crystal & space group & system & method & remark & net magnetic moment μ [μB per atom] & lab value \\
\hline
NdThNi4 & P6/mmm & - & PBEsol & 4f moments left out & 0.00 & - \\
KNb$_5$Te$_8$ & C2/m, No. 12 & - & r2SCAN+rVV10 & - & 0.00 & - \\
Ti$_3$MoGa & C2/m, No. 12 & - & r2SCAN & - & 0.00 & - \\
MgZn2-type PuOs$_2$ & - & +1.5% shear strain between [1-100] and [11-20] & PBEsol & - & 1.47 & - \\
L12 MnPt$_3$ & - & -0.8% biaxial strain in the (110) plane & r2SCAN+rVV10 & - & 1.15 & unstrained MnPt3 (Cu3Au type, Pm-3m): saturation moment per atom = 1.03 μB (77 K) \\
PuPd$_2$Si$_2$ & I4/mmm, No. 139 & +0.8% biaxial strain in the (110) plane & LDA+SOC & - & 0.00 & - \\
LaY2In3O9 & P63 & - & HSE06 & - & 0.00 & - \\
barium nickel niobate & P$\bar{3}$m1, No. 164 & - & r2SCAN & - & 0.13 & saturation moment per atom = 0.1467 μB (polycrystal, in a saturating field, 1.4 K, high-field DC magnetization) \\
LuHfRu$_2$ & Fm$\bar{3}$m, No. 225 & - & r2SCAN & - & 0.00 & - \\
Rb$_2$Pu$_2$TiSe$_6$ & C2/m, No. 12 & - & r2SCAN+rVV10 & - & 0.91 & - \\
MoOs$_3$ & P6$_3$/mmc, No. 194 & - & r2SCAN & - & 0.00 & - \\
FeCo2Pt & P4mm & (110) surface, 5.6 Å film & HSEsol & - & 1.88 & - \\